the Ir-In-Ga compound Ir2InGa (P4/mmm) was studied in PBEsol, where its mean atomic volume equals 15.1 Å3/atom. In the lab, B2O3 (P3121) shows a volume of 9.05 Å³/atom (diffraction). B2O3 (P1) was studied in r2SCAN+rVV10, where its mean atomic volume equals 13.7 Å3/atom. Within r2SCAN, the molybdenum boride Mo3B (Cmcm) is found to have a mean atomic volume of 13.2 Å3/atom. Within r2SCAN+rVV10, the lanthanum rhodium telluride La4RhTe3 (P2/c) is found to have a mean atomic volume of 32.7 Å3/atom. the Nb-Au compound Nb7Au (P4/mmm) (at 8 GPa) was studied in HSE06, where its mean atomic volume equals 17.0 Å3/atom. Within PBEsol, SrCaSc2N2O2 (Pm) is found to have a mean atomic volume of 16.3 Å3/atom. Within r2SCAN+rVV10, the hafnium titanium niobium selenide HfTi2Nb5Se12 (P321) is found to have a mean atomic volume of 20.6 Å3/atom. Measurements on U4Al7Si5 (I4/mmm) find a volume of 18.30 Å³/atom (293 K, diffraction). Within r2SCAN, U4Al7Si5 (I4/mmm) is found to have a mean atomic volume of 18.3 Å3/atom. Within HSE06, the Y-Au-Ag-Ga compound YAuAgGa (Imm2) is found to have a mean atomic volume of 19.7 Å3/atom. WCu5 (R32) was studied in SevenNet-0 (machine-learned potential), where its mean atomic volume equals 12.8 Å3/atom. Within HSE06, InGaSeS2 (Cmc21) is found to have a mean atomic volume of 25.6 Å3/atom. In experiments on CaIrO3 (Cmcm) at ambient pressure, the volume is 11.34 Å³/atom (diffraction). CaIrO3 (P6322) (at 2 GPa) was studied in PBEsol, where its mean atomic volume equals 13.1 Å3/atom. Within PBEsol, SbNO (P-4) is found to have a mean atomic volume of 18.8 Å3/atom. Mn2GeBr6 (P-31c) was studied in r2SCAN+rVV10, where its mean atomic volume equals 27.4 Å3/atom. Within PBEsol, the Ir-Rh-Ni compound IrRh2Ni5 (I4/mmm) is found to have a mean atomic volume of 11.8 Å3/atom. the Ta-Ru compound TaRu2 (P-6m2) was studied in PET-OMAD-S (machine-learned potential), where its mean atomic volume equals 14.7 Å3/atom.